First-principles data

With HSE06, we obtain for monoclinic C$_{8}$H$_{6}$O$_{4}$ (space group P2$_{1}$/c) a calculated VBM–CBM gap of 3.6 eV.
Calculations on GeO2 (space group Cc) with r2SCAN+D3(BJ) (remark: doubtful: it includes the strain energy of another functional's geometry) yield a formation energy per atom of -1.7 eV/atom. Measurements on GeO2 (P3221) find a formation enthalpy of -554.6 kJ/mol, or -1.916 eV/atom (powder, 298 K, fluorine combustion calorimetry).
Calculations on Cu4Au3Al4 (space group I4/mmm) with r2SCAN yield a free-carrier plasma frequency of 6.62 eV, a Fermi-surface rms average of v$_{F}$ of 10.5 ×10⁵ m/s, an interconnect figure of merit ρλ of 12.8 ×10⁻¹⁶ Ω m², a lowest Drude plasma frequency of 4.25 eV, a maximum plasma energy ħω_p of 7.53 eV and a product of bulk resistivity and mean free path (ρ$_{0λ}$) along the optimal axis of 10.2 ×10⁻¹⁶ Ω m².
Calculations on tetragonal F$_{4}$O$_{5}$Sr$_{3}$Ti$_{2}$ (space group I4/mmm) with r2SCAN yield a mean Bader atomic volume of strontium of 15.9 Å^3, a mean Bader atomic volume of titanium of 6.7 Å^3, a mean Bader atomic volume of oxygen of 13.1 Å^3 and a mean Bader atomic volume of fluorine of 12.2 Å^3.
Calculations on tetragonal Au$_{5}$Ca$_{2}$Si (space group I4mm) with r2SCAN yield an Au–Si nearest-neighbor distance of 2.32 Å and a Ca–Au nearest-neighbor distance of 3.18 Å.
With r2SCAN, we obtain for MnPtSi (space group F-43m) a bulk modulus K of 140 GPa.
Calculations on cubic CaF$_{6}$Hf with r2SCAN yield a convex hull distance ΔE$_{hull}$ of 26 meV atom⁻¹, a cohesive energy of 5.85 eV/atom, a crystal density of 3.59 g/cm³ and a SOC-corrected formation energy of -4.136 eV/atom.
With r2SCAN+rVV10, we obtain for Cd7ZnNHTe8 (space group P1) a volume per atom of 31 Å3/atom.
With r2SCAN+U, we obtain for monoclinic CoO$_{7}$P$_{2}$Zn (space group P2$_{1}$/c) (T = 600 K) an intragrain lattice thermal conductivity along a for a grain size of 100 nm of 1.9 W m⁻¹ K⁻¹, a b-axis lattice thermal conductivity of a single 100 nm grain of 1.7 W m⁻¹ K⁻¹ and an intragranular κ$_{lat}$ along the c axis (grain size 100 nm) of 1.8 W m⁻¹ K⁻¹.
Calculations on triclinic C$_{20}$H$_{10}$Cl$_{2}$N$_{2}$O$_{2}$ (space group P$\bar{1}$) with r2SCAN with spin–orbit coupling yield a VB spin splitting of 0.00 meV, a VB spin-splitting coefficient α of 0.00 eV Å, a spin splitting of the conduction band of 0.00 meV and a spin-splitting coefficient α$_{CB}$ of 0.00 eV Å.
With HSE06, we obtain for α-Sn (space group Fd$\bar{3}$m) a calculated band gap with SOC of 0.00 eV. Measurements on it find a band gap of 0.0 eV (α, 0 K).
Calculations on rhombohedral Ir$_{8}$La$_{3}$Y (space group R3m) with r2SCAN yield a mean Bader charge on lanthanum atoms of 1.47 e, a mean Bader charge on yttrium atoms of 1.76 e and a mean Bader charge on iridium atoms of -0.77 e.
Calculations on monoclinic HgO$_{4}$Te (space group P2/c) with HSE06 yield a calculated direct gap E$_{g}$^dir of 3.32 eV, a crystal density of 7.29 g/cm³ and a decomposition energy (negative if stable) of -26 meV atom⁻¹.
With r2SCAN+U, we obtain for monoclinic MnO$_{6}$Sr$_{2}$Ta (space group P2$_{1}$/c) (T = 300 K) a lattice component of thermal conductivity (κ$_{l}$) of 3.4 W m⁻¹ K⁻¹, a phonon thermal conductivity of the isotopically pure crystal of 3.4 W m⁻¹ K⁻¹, a lattice thermal conductivity κ$_{L}$ for 100 nm grains of 2.9 W m⁻¹ K⁻¹, a phononic thermal diffusivity of 1.3 mm²/s, a heat capacity at constant volume (C$_{v}$) of 2.66 MJ/(m³ K) and a heat-capacity-weighted anharmonic phonon linewidth as a percentage of frequency of 2.8.
With r2SCAN, we obtain for monoclinic Bi$_{2}$O$_{7}$Ti$_{2}$ (space group C2/m) an effective mass of electrons of 1.20 m0.
Calculations on PbMnBO4 (space group Pnma) (temperature: 300) with Boltzmann equation in PET-OMat, on a structure that the potential relaxed and DFT didn't yield a relative weight of the Wigner coherence term in κ$_{lat}$ at 300 K (BTE with an ML interatomic potential) of 11.63 %, a 4ph share of the total scattering rate of heat-carrying phonons at 300 K (phonon BTE with an ML potential) of 5.9 %, a phonon mean-free-path at a normalised accumulated thermal conductivity of 0.5 at 300 K (Peierls–Boltzmann equation, ML interatomic potential) of 25.1 nm, a lattice thermal conductivity along the a axis at 300 K from the Boltzmann transport equation with a machine learning interatomic potential of 1.89 W m⁻¹ K⁻¹, a b-axis lattice thermal conductivity at 300 K (machine-learned interatomic potential, phonon BTE) of 2.73 W m⁻¹ K⁻¹ and a c-axis lattice thermal conductivity at 300 K from the Boltzmann transport equation with a machine-learned potential of 2.79 W m⁻¹ K⁻¹.
Calculations on Na substituting for Sb in antimonselite (Sb$_{2}$Se$_{3}$) (4c position, (x, y, z) = (0.03, 0.25, 0.17)) with HSE06 (remark: further charges may be stable) yield a transition level (0/2-) above E$_{v}$ of 0.48 eV and a transition level (0/2-) below E$_{c}$ of 0.97 eV.
Calculations on rhombohedral Fe$_{2}$Ni$_{3}$O$_{24}$P$_{6}$V (space group R3) with HSE06 yield a calculated energy gap for one spin direction of 2.29 eV.
With r2SCAN+U, we obtain for orthorhombic FMn$_{6}$O$_{11}$ (space group Amm2) a formation energy per atom of -1.9 eV/atom.
Calculations on triclinic C$_{12}$H$_{18}$BBrN$_{3}$P (space group P$\bar{1}$) with r2SCAN+rVV10 yield a hole effective mass at 4° from the a axis of 19 m0.
With r2SCAN, we obtain for Sc2Fe5CoB2 (space group P4/mbm) a spontaneous magnetization of 1.08 T and a degree of spin polarisation at the Fermi energy of -43 %.
With r2SCAN, we obtain for PtIn3 (space group Cmcm) (remark: metallic, and in good metals electrons carry most of the heat) a B/G of 2.67, a longitudinal sound velocity v$_{L}$ of 3.58 km/s, a transverse sound velocity of 1.79 km/s, an average sound velocity of 2.01 km/s, a T$_{D}$ of 214 K and a κ$_{L}$,min of 0.51 W m⁻¹ K⁻¹.
With PBEsol, we obtain for tetragonal Co$_{4}$Cu$_{2}$NiRh (space group P4/mmm) (in the unit cell of Ir$_{2}$RhCo$_{4}$Ni) (remark: doubtful) a magnetocrystalline anisotropy energy E$_{MCA}$ (positive favors an easy axis) of -0.031 meV atom⁻¹ and a magnetocrystalline anisotropy energy density (positive for an easy axis) of -0.421 MJ/m³.
With DD-RSH-CAM, we obtain for H at an interstitial site in monoclinic Pt$_{2}$S$_{6}$Sn (space group C2/m) a donor level (+/0) above E$_{v}$ of 1.20 eV, a donor ionization energy (+/0) of 0.80 eV, an acceptor ionization energy (0/-) of 1.33 eV and an acceptor level (0/-) below E$_{c}$ of 0.67 eV.
With PET-OMat-S (machine-learned potential), we obtain for trigonal Al$_{2}$NP (space group P3m1) a Hill shear modulus of 59.82 GPa, a VRH Young's modulus of 152.5 GPa, an elastic tensor component C$_{11}$ of 182.7 GPa, an elastic tensor component C$_{12}$ of 61.05 GPa, an elastic tensor component C$_{13}$ of 74.03 GPa and an elastic tensor component C$_{33}$ of 244.8 GPa.
Calculations on positive charge carriers (holes) in rhombohedral S$_{2}$Zr (space group R$\bar{3}$m) with HSE06 with spin–orbit coupling yield a thermopower at 300 K for a doping level of 1e+18 cm⁻³ of 602 μV/K, a thermopower at 300 K for a doping level of 1e+19 cm⁻³ of 403 μV/K, a thermopower at 300 K for a doping level of 1e+20 cm⁻³ of 206 μV/K and a thermopower at 300 K for a doping level of 1e+21 cm⁻³ of 54 μV/K.
Calculations on orthorhombic CsHO (space group Cmc2$_{1}$) with SCAN yield a formation energy per atom of -1.4 eV/atom. As measured, CsHO (Cmcm) has a formation enthalpy of -417.2 kJ/mol (298 K).
Calculations on monoclinic GdHf$_{3}$O$_{24}$TaTi$_{7}$ (space group Pm) with r2SCAN yield a volume per atom of 12 Å3/atom.
Calculations on tetragonal AuCaSr (space group I4mm) with r2SCAN yield a C$_{abs}$/V of a small sphere in water (400–700 nm) of 56 μm²/μm³ and a C$_{abs}$/V of a small sphere in water (700–1350 nm) of 7.1 μm²/μm³.
With r2SCAN+U+rVV10, we obtain for CsCuMnBr6 (space group P1) an effective mass of electrons of 14.00 m0.
With r2SCAN, we obtain for a (120)-oriented orthorhombic Ba$_{2}$Sb$_{2}$Zn surface (space group Ibam) a surface energy σ of 0.5 J/m2.
Calculations on rhombohedral Al$_{8}$Eu$_{3}$La (space group R3m) with r2SCAN yield a net spin moment of 0.6 μ_B/atom.